Computed values

According to r2SCAN+rVV10, Sr4SeS3 (P4/mmm) has a mean atomic volume of 28.0 A^3/atom.
At the r²SCAN level, Ru9Zn7Sb8 (Fm-3m) shows a mean atomic volume of 17.6 A^3/atom. Experiment gives it a volume of 17.58 Å³/atom (293 K, diffraction).
At the r²SCAN level, V2MoFe (P4/mmm) shows a mean atomic volume of 13.5 A^3/atom.
According to r²SCAN, RbAlTi3O8 (Cm) has a mean atomic volume of 11.4 A^3/atom.
At the r2SCAN0 level, diiron arsenide (P4/nmm) shows a mean atomic volume of 14.8 A^3/atom. Measurements on Fe2As (P4/nmm) find a volume of 13.10 Å³/atom (diffraction).
At the r²SCAN level, AuB3 (P-6m2) shows a mean atomic volume of 9.4 A^3/atom.
At the r²SCAN level, MnFe2CoPt4 (P4/mmm) shows a mean atomic volume of 14.0 A^3/atom.
According to SCAN+rVV10, Zr2SiGeO8 (I-4m2) has a mean atomic volume of 11.3 A^3/atom.
According to r²SCAN, HgCdBe2Te4 (I-4) has a mean atomic volume of 28.2 A^3/atom.
At the r2SCAN+rVV10 level, Y2TaS5 (P-3) shows a mean atomic volume of 23.3 A^3/atom.
According to r²SCAN, BaSr5O6 (C2/m) has a mean atomic volume of 17.9 A^3/atom.
According to r2SCAN+U, TiW2O8 (Cm) has a mean atomic volume of 13.4 A^3/atom.
At the r²SCAN level, Sc4GaO (Cmcm) shows a mean atomic volume of 17.6 A^3/atom.
According to r²SCAN, NbVGeC (P-3m1) has a mean atomic volume of 13.1 A^3/atom.
According to vdW-DF2, hexagonal diamond elemental tin has a mean atomic volume of 40.5 A^3/atom. When Sn (I41/amd) is measured, the volume is 27.06 Å³/atom (298 K, diffraction).
At the r2SCAN+rVV10 level, Nb2Se9 (P-1) shows a mean atomic volume of 26.0 A^3/atom.
According to PET-MAD-S 1.6 (machine-learned potential), SnGe6Si (P3m1) (at 0.5 GPa) has a mean atomic volume of 23.9 A^3/atom.
At the r²SCAN level, Si3GeC6 (Cm) shows a mean atomic volume of 10.2 A^3/atom.
At the r²SCAN level, AgPdAuF6 (P42nm) shows a mean atomic volume of 15.1 A^3/atom.
According to SevenNet-0 (machine-learned potential), Mo2PtCu (Pmm2) has a mean atomic volume of 14.6 A^3/atom.
According to r2SCAN+rVV10, PN4H8At (P4/nbm) has a mean atomic volume of 12.6 A^3/atom.
According to r²SCAN, LiCaGaF6 (P-31c) has a mean atomic volume of 12.1 A^3/atom.
According to LDA, MgMnCuPt (F-43m) (remark: not the ground state) has a mean atomic volume of 13.7 A^3/atom.
At the r2SCAN+rVV10 level, Ba2CeThS6 (P21/c) shows a mean atomic volume of 28.9 A^3/atom.
At the OFR2 level, Y2Pd3ZnSi4 (P-4m2) shows a mean atomic volume of 16.8 A^3/atom.
According to r2SCAN+U, Ca5MnO6 (C2/m) has a mean atomic volume of 13.3 A^3/atom.
At the r²SCAN level, Ca3Hg (Pnma) shows a mean atomic volume of 35.1 A^3/atom.
At the r²SCAN level, Nb15Al3Sn2 (P42/m) shows a mean atomic volume of 17.9 A^3/atom.
At the r2SCAN-L level, Ni6Zn2N (P4/mmm) shows a mean atomic volume of 10.9 A^3/atom.
At the HISS level, Ti5Mo4 (P-3m1) shows a mean atomic volume of 16.0 A^3/atom.
According to PET-OMat-S+D3(BJ) (machine-learned potential), TeBr3 (Cm) has a mean atomic volume of 33.6 A^3/atom.
According to r2SCAN+rVV10, K3LaP2S8 (P21/c) has a mean atomic volume of 26.0 A^3/atom. Experimentally, it has a volume of 26.36 Å³/atom (168 K, diffraction).